DFT results

Fe3Si (space group Fm-3m) by r²SCAN -> zero-point volume expansion 0.80 % of volume, average atomic volume at 300 K 11.30 A^3/atom, ρ(300 K) 7.18 g/cc, bulk modulus K$_0$ in the static approximation 175 GPa, bulk modulus B at 0 K 170 GPa, bulk modulus B at 300 K 164 GPa; vs experiment: volume 11.34 Å³/atom (diffraction), density 7.25 g/cm³ (D0_3, from lattice parameters)
BaZnCl$_4$ (space group Pbcn, #60) by r2SCAN+rVV10 -> ratio of bulk to shear moduli (K/G) 2.57, longitudinal wave speed c$_L$ 3.59 km s⁻¹, shear wave velocity 1.82 km s⁻¹, v$_m$ 2.04 km s⁻¹, Debye temperature (Θ$_D$) 200 K, theoretical minimum κ$_L$ 0.44 W/m·K
MgY$_2$ScAs (space group P4/mmm, #123) by SevenNet-0 (machine-learned potential) -> heat of formation -0.38 eV per atom
elpasolite Rb$_2$NaScF$_6$ by r²SCAN -> Sc–F nearest-neighbor distance 2.02 angstrom, Na–F nearest-neighbor distance 2.27 angstrom, Rb–F nearest-neighbor distance 3.03 angstrom
ZnCrF6 (space group R-3), +2.4% uniaxial strain along [0001], other dimensions held by PBEsol -> lowest zone-center optical phonon frequency (negative if imaginary) 102.5 cm^-1
K$_3$PmAc$_2$S$_6$ (space group C2/m, #12) by r2SCAN+rVV10 shifted to the HSE06 gap (remark: 4f levels left out) -> photon energy at which the direct absorption coefficient reaches 1 μm⁻¹ 3.74 eV, calculated energy difference ΔE (absorption onset minus band gap) 0.22 eV, photon energy at which the direct absorption coefficient reaches 10 μm⁻¹ 3.90 eV, 589 nm absorption coefficient due to k-conserving transitions 0.00 per μm, ideal solar cell efficiency η (thickness L = 0.5 μm, direct absorption) 0.5 %
CsLuCdTe3 (space group Cmcm) by r²SCAN -> density ρ 5.92 g/cc, ΔE vs. competing phases -9 meV/atom, cohesive energy E$_c$ 3.40 eV per atom; vs experiment: density 6.106 g/cm³ (orthorhombic, calculated from X-ray cell)
Hf$_4$ZrRu$_5$ (space group P4/mmm, #123) by r²SCAN -> Drude plasma frequency 4.09 eV, rms Fermi velocity ⟨v_F²⟩^(1/2) 7.68 ×10⁵ m/s, ρ$_0$ × λ 23.3 ×10⁻¹⁶ Ω m², min. plasma freq. 3.88 eV, ħω_p (max) 4.20 eV, figure of merit ρλ along the optimal transport axis 22.2 ×10⁻¹⁶ Ω m²
Hf$_2$CoB$_2$ (space group Cmmm, #65) by r²SCAN -> real relative permittivity (n² − k²) at 633 nm 7.0, imaginary permittivity ε″ at 633 nm 13
Ir$_2$Al$_3$ (space group P-3m1, #164) by r²SCAN -> N(E$_F$) 0.55 per eV per atom
YO glass (atomic ratio Y:O = 40:60), palladium substitutional on yttrium (PdY), site-averaged by HSE06 (remark: this method missed its lab check; a learned potential made the glass) -> vertical transition level (-1 → -2) relative to the valence band maximum 4.92 eV, unrelaxed charge transition level, energy below E$_{CBM}$, -1 → -2 in the -1 geometry 0.27 eV, vertical transition level (-2 → -1) relative to the valence band maximum 1.63 eV, unrelaxed charge transition level, energy below E$_{CBM}$, -2 → -1 in the -2 geometry 3.56 eV, vertical transition level (-3 → -2) relative to the valence band maximum 1.84 eV, unrelaxed charge transition level, energy below E$_{CBM}$, -3 → -2 in the -3 geometry 3.36 eV
YRhIn (space group Pnma, #62) by r²SCAN -> Y-4d N(E$_F$) per eV per Y atom 0.52, Rh-4d N(E$_F$) per eV per Rh atom 0.38, In-5s N(E$_F$) per eV per In atom 0.047, In-5p N(E$_F$) per eV per In atom 0.44
A15 V$_3$Sb by r²SCAN -> elastic constant C$_{11}$ 349 GPa, elastic constant C$_{12}$ 107 GPa, elastic constant C$_{44}$ 68.6 GPa
silica (space group Cmc2$_1$, #36), hydrogen substitutional on oxygen (HO) (site 2 of 5), 1 out of 16 by LDA -> net magnetic moment of the simulation cell (spin only) 1 μB, maximum site-projected spin moment 0.178 μB
Sr$_2$CaNpO$_6$ (space group P2$_1$/c, #14) by r²SCAN -> G 52.7 GPa, E 136 GPa, Poisson's ratio 0.29, density ρ 6.05 g/cc, incompressibility K 111 GPa, universal anisotropy factor A$_U$ 0.12
MnPt$_6$In (space group P4/mmm, #123) by SCAN -> calculated band gap 0.00 eV
Mg$_5$Au$_2$ (space group Ibam, #72) by r²SCAN -> G 24.1 GPa, E 64.5 GPa, Poisson's ratio 0.34, density ρ 6.29 g/cc, incompressibility K 65.6 GPa, universal anisotropy factor A$_U$ 1.1
Mg$_{30}$FeGeO$_{32}$ (space group P4/mmm, #123) by r2SCAN+U -> net spin moment 0.00 μB/atom
NbIrZn (space group P-62m) by PBEsol -> DOS near E$_F$ (about ±0.2 eV) 0.825 states/eV per atom, modulus of rigidity (Hill average) 79.88 GPa, VRH-averaged elastic modulus E 214.5 GPa, C11 377.0 GPa, C12 189.3 GPa, C13 149.4 GPa
LiSr$_3$BiO$_6$ (space group C2/c, #15) by r2SCAN + SOC -> bandgap (r2SCAN, SOC included) 2.70 eV
Ca$_4$Cd$_3$In (space group I4/mmm, #139) by r²SCAN -> Ca–Cd nearest-neighbor distance 3.30 angstrom, Ca–In nearest-neighbor distance 3.31 angstrom
tetragonal Ta$_4$N$_5$(001) on tetragonal Ba$_2$Nb$_5$O$_9$(001) by r2SCAN+rVV10 -> work per unit area to separate the interface into two free surfaces 2.70 J m⁻², shortest distance across the interface 2.12 angstrom, work function of the film minus that of the substrate -0.30 eV
Ti$_3$MoIr$_2$ (space group Cmmm, #65), (001) biaxial strain, ε = -1% by r²SCAN -> lowest zone-center optical phonon frequency (negative if imaginary) 111.5 cm^-1
SrBiS$_2$F (space group P4/nmm, #129), fluorine antisite on the sulfur site (FS), Wyckoff site 2c, atomic coordinates 0.25, 0.25, 0.81 by HSE06 (remark: further charges may be stable; By its imaginary polar vibration the perfect crystal would distort at 0 K, and these numbers are for the undistorted form) -> (0/+1) CTL above the VBM 1.22 eV, donor ionization energy (0/+1) 0.00 eV
RbKSn$_2$Br$_6$ (space group R3, #146) by r2SCAN+rVV10 -> heat of formation -1.28 eV per atom
Bi$_2$MnTiO$_6$ (space group Pm, #6) by r2SCAN + SOC -> anisotropy constant K 0.46 MJ/m³, magnetocrystalline anisotropy energy 0.42 meV per magnetic atom
ZrAsS (space group Immm, #71) by r²SCAN (remark: metallic, and in good metals electrons carry most of the heat) -> ratio of bulk to shear moduli (K/G) 1.53, longitudinal wave speed c$_L$ 5.95 km s⁻¹, shear wave velocity 3.52 km s⁻¹, v$_m$ 3.90 km s⁻¹, Debye temperature (Θ$_D$) 432 K, theoretical minimum κ$_L$ 1.0 W/m·K
orthorhombic lithium borohydride by r²SCAN -> B–H nearest-neighbor distance 1.22 angstrom, Li–H nearest-neighbor distance 1.97 angstrom
Sb$_3$SeS$_3$ (space group P-1, #2), electrons in the conduction band by r2SCAN + SOC (remark: The undoped crystal's own electrons and holes change the coefficient by 10 μV/K or more up to 10²¹ per cm³ at 300 K, up to 10²¹ at 600 K and up to 10²¹ at 900 K, and the second set's often at heavier doping and lower temperature too. Those values, of which some even have their sign reversed, hang on the overlap, and on giving electrons and holes the same relaxation time. r2SCAN can close a real gap. HSE06 gives these bands no gap) -> thermopower at 600 K for a doping level of 1e+18 cm⁻³ -3 uV/K, thermopower at 600 K for a doping level of 1e+19 cm⁻³ -3 uV/K, thermopower at 600 K for a doping level of 1e+20 cm⁻³ -2 uV/K, thermopower at 600 K for a doping level of 1e+21 cm⁻³ 1 uV/K
Fe3Pt2Ni (space group C2/m), at 3 GPa by HSE12s -> DOS near E$_F$ (about ±0.2 eV) 0.339 states/eV per atom, spin polarization P close to the Fermi level -36.24 %, maximum site-projected spin moment 3.526 μB
Zr$_2$Ti$_2$SbAs (space group I4mm, #107) by r²SCAN (remark: metallic, and in good metals electrons carry most of the heat) -> ratio of bulk to shear moduli (K/G) 2.09, longitudinal wave speed c$_L$ 5.62 km s⁻¹, shear wave velocity 3.04 km s⁻¹, v$_m$ 3.39 km s⁻¹, Debye temperature (Θ$_D$) 377 K, theoretical minimum κ$_L$ 0.91 W/m·K
ScIrSn (space group P6$_3$/mmc, #194) by r²SCAN -> V$_{zz}$ at the Sc nucleus 0.30 ×10²¹ V/m², (V$_{xx}$ − V$_{yy}$)/V$_{zz}$ at the Sc site 0.00, magnitude of e²qQ/h at the Sc site 1.60 MHz, maximum scandium nuclear quadrupole resonance (NQR) frequency 0.343 MHz, V$_{zz}$ at the Sn nucleus 29.0 ×10²¹ V/m², (V$_{xx}$ − V$_{yy}$)/V$_{zz}$ at the Sn site 0.00